Computed values

zinc-blende BN(100)/CaMoO4(001) interface
functional: r2SCAN+rVV10 with HSE06 band edges
E_v(BN) - E_v(CaMoO4): 1.65 eV
E_c(BN) - E_c(CaMoO4): 2.62 eV

MnSnSe4 (P2/m, No. 10), temp. 300 K
functional: r2SCAN+rVV10
remark: metallic, and in good metals electrons carry most of the heat; the lattice part leaves out scattering by electrons, so may be too high
κ_ph: 8.7 W/(m·K)
k_L (no isotope scattering): 8.9 W/(m·K)
phonon thermal conductivity for a grain size of 100 nm: 5.1 W/(m·K)
lattice thermal diffusivity α_L: 5.3 mm²/s
volumetric heat capacity at constant volume: 1.64 MJ/(m³ K)
specific-heat-weighted anharmonic phonon linewidth in percent of frequency: 1.1

MgPtCuAu (Pmmm)
functional: DFT-r2SCAN
11 component of the elastic stiffness tensor in Voigt notation: 193 GPa
12 component of the elastic stiffness tensor in Voigt notation: 118 GPa
13 component of the elastic stiffness tensor in Voigt notation: 119 GPa
22 component of the elastic stiffness tensor in Voigt notation: 224 GPa
23 component of the elastic stiffness tensor in Voigt notation: 130 GPa
33 component of the elastic stiffness tensor in Voigt notation: 222 GPa

Y6GaSn2 (P-62m)
functional: DFT-r2SCAN
modulus of rigidity: 40.5 GPa
Young modulus: 99.7 GPa
lateral contraction ratio ν: 0.23
density: 5.47 g/cc
hydrostatic bulk modulus: 61.2 GPa
universal anisotropy index (5G_V/G_R + K_V/K_R − 6): 0.17

Er5Rh4Ge10 (P4/mbm, No. 127)
functional: DFT-r2SCAN
Ge 4p orbital occupancy per atom: 2.8
DOS-weighted average of E − E_F over occupied Ge 4p states: -3.26 eV

scheelite-type CaSeO4, O monovacancy
functional: r2SCAN with HSE06 band edges
remark: further charges may be stable
(2+/0) transition level above the valence band: 1.61 eV
(2+/0) transition level below the conduction band: 4.17 eV

Ba2ZrTiSe6 (Fm-3m, No. 225)
functional: MACE-MPA-0 (machine-learned potential)
softest optical mode frequency at q = 0 (negative if unstable): -76.27 cm-1

kagome Fe3Sn2(10-11) slab, Sn termination above Fe
functional: DFT-r2SCAN
sphere-integrated magnetic moment of the topmost iron atoms: 2.89 μ_B

Zr3In (Pm-3m)
functional: DFT-r2SCAN
remark: metallic, and in good metals electrons carry most of the heat
electronic thermal conductivity from the Wiedemann–Franz law at 300 K: 21 W/(m·K)
Pugh ratio (K/G): 1.81
longitudinal speed of sound: 4.90 km/s
transverse acoustic velocity: 2.76 km/s
v_m: 3.07 km/s
T_D: 325 K
minimum phonon thermal conductivity: 0.73 W/(m·K)

AgCu (Pm-3m, No. 221), at the lattice parameters of PdCu
functional: WC
density of states N(E) averaged over approximately E_F ± 0.2 eV: 0.262 states/eV per atom
average v_F: 13.36 10⁵ m/s

NbRhAuZn (P4mm, No. 99)
functional: DFT-r2SCAN
NN Rh–Zn separation: 2.59 Å
NN Nb–Rh separation: 2.73 Å
NN Au–Zn separation: 2.75 Å

monoclinic HfO2 (P21/c), S on O's site next to S on O's site
functional: DFT-r2SCAN
remark: S_O–S_O(+6) may not be converged; the host may rearrange around S_O–S_O(+6); a level of S_O–S_O may be missing
E_bind for (S_O-S_O)•••••• formed from S_O•• + S_O•••• (> 0 is attractive): -0.01 eV

CoNi12Al3 (P4/mmm, No. 123)
functional: DFT-r2SCAN
Co 3d PDOS at E_F (states/eV/Co atom): 1.05
Ni 3d PDOS at E_F (states/eV/Ni atom): 0.58
Al 3p PDOS at E_F (states/eV/Al atom): 0.14

amorphous ZrO2, Tl on Zr's site, mean over sites
functional: DFT-HSE06
remark: this method failed its lab check; a learned potential made the glass
(0/1−) acceptor level above the valence band: 1.12 eV
(0/1−) acceptor level below the conduction band: 4.09 eV
(1−/2−) double acceptor level above the valence band: 3.75 eV
(1−/2−) double acceptor level below the conduction band: 1.46 eV
(2−/3−) triple acceptor level above the valence band: 2.75 eV
(2−/3−) triple acceptor level below the conduction band: 2.45 eV

BiAsO4 (Pmn2_1, No. 31)
functional: DFT-r2SCAN
atomic volume: 14.6 Å³ per atom
measured: BiAsO4 (P21/c): volume = 13.35 Å³/atom (diffraction)

cubic CdSe(110)/CaF2(110) interface
functional: r2SCAN+rVV10 with HSE06 band edges
E_v(CdSe) - E_v(CaF2): 3.63 eV
E_c(CdSe) - E_c(CaF2): -4.47 eV

CdV2S6 (C2/m, No. 12)
functional: PBEsol+DMFT
largest lasting magnetic moment of any d shell in the paramagnetic regime: 0.163 μ_B
highest instantaneous on-site magnetic moment of the d electrons: 1.752 μ_B
mass enhancement m*/m: 1.169

BaLaON (Pca2_1, No. 29)
functional: DFT-r2SCAN
band center of the strongest IR absorption: 324 cm-1
integrated intensity of the strongest infrared absorption band: 1331 km/mol
combined IR intensity of all vibrational modes: 4059 km/mol
ω_LO,max: 525 cm-1

Cs3SrBiZrTe3 (P-1)
functional: DFT-HSE06
computed bandgap energy: 1.84 eV

C12H11ClO (Cc, No. 9)
functional: r2SCAN+rVV10
hole band mass in a direction inclined at 2° to [001]: 1.5 m0
hole mass along the b-axis: 7.7 m0
hole eff. mass (2° from bc-plane normal): 25 m0

Ag3Zn7 (C2/m, No. 12)
functional: DFT-r2SCAN
remark: metallic, and in good metals electrons carry most of the heat
Pugh ratio (K/G): 3.61
longitudinal speed of sound: 4.00 km/s
transverse acoustic velocity: 1.80 km/s
v_m: 2.03 km/s
T_D: 245 K
minimum phonon thermal conductivity: 0.70 W/(m·K)

Ge2C (I-4m2, No. 119)
functional: DFT-PBEsol
remark: doubtful: the average over energy may be far from the value at the Fermi level itself, and can even change the other way
density of states N(E) averaged over approximately E_F ± 0.4 eV: 0.103 states/eV per atom

Ca5(PO4)3Br (P63/m)
functional: DFT-r2SCAN
electron–LO-phonon coupling constant α_e: 2.86
electron polaron binding energy: 157 meV
e⁻ polaron eff. mass: 0.90 m0
mean longitudinal optical phonon energy: 53 meV

Na2Zn2(C2O4)3·2H2O (P2_1/c, No. 14)
functional: r2SCAN+rVV10
modulus of rigidity: 14.7 GPa
Young modulus: 38.6 GPa
lateral contraction ratio ν: 0.32
density: 2.61 g/cc
hydrostatic bulk modulus: 28.0 GPa
universal anisotropy index (5G_V/G_R + K_V/K_R − 6): 1.8